Task: estimate the r2SCAN+U result for RbPb2UBr8 [P2/m].
Answer: average Rb Bader charge 0.85 e, average Pb Bader charge 1.24 e, average U Bader charge 2.04 e and average Br Bader charge -0.67 e

Q: What does HSE06 give for interstitial C diffusion in zinc-blende InP (doubly positive)?
A: The migration energy (Em) for three-dimensional transport is 1.33 eV.

Q: What does r²SCAN give for hexagonal Ga₂InAu₂ [P6₃/mmc] (uniaxial strain ε = +3% along [0001])?
A: The mean transverse normal strain is -0.942 %.

Task: estimate the r²SCAN result for D022 Al₃Ta.
Answer: unit-cell parameter a 3.838 Å and c-axis length 8.511 Å
Experiment gives it a = 3.842, c = 8.553 Å (diffraction).

Task: estimate the HSEsol+SOC result for monoclinic IrCs₃F₆(010) surface [C2/m] (6.4 Å thick).
Answer: calculated bandgap 2.79 eV

Q: What does r2SCAN+rVV10 give for orthorhombic Sr₆As₃F [Cmc2₁]?
A: The formation energy per atom is -1.56 eV per atom.

Task: estimate the r²SCAN result for Mg3(BO3)(OH)3 [P63/m].
Answer: average Mg Bader charge 1.76 e, average H Bader charge 0.53 e, average B Bader charge 2.41 e and average O Bader charge -1.55 e

Q: What does r2SCAN+rVV10 give for amorphous Zr66Sc22Al6Nb6 oxide (remark: a learned potential made the glass)?
A: The mean Born effective charge (BEC) on aluminum atoms is 3.12 e, the mean Born effective charge (BEC) on niobium atoms is 5.88 e, the mean Born effective charge (BEC) on oxygen atoms is -2.53 e, the mean Born effective charge (BEC) on scandium atoms is 3.90 e and the mean Born effective charge (BEC) on zirconium atoms is 5.17 e.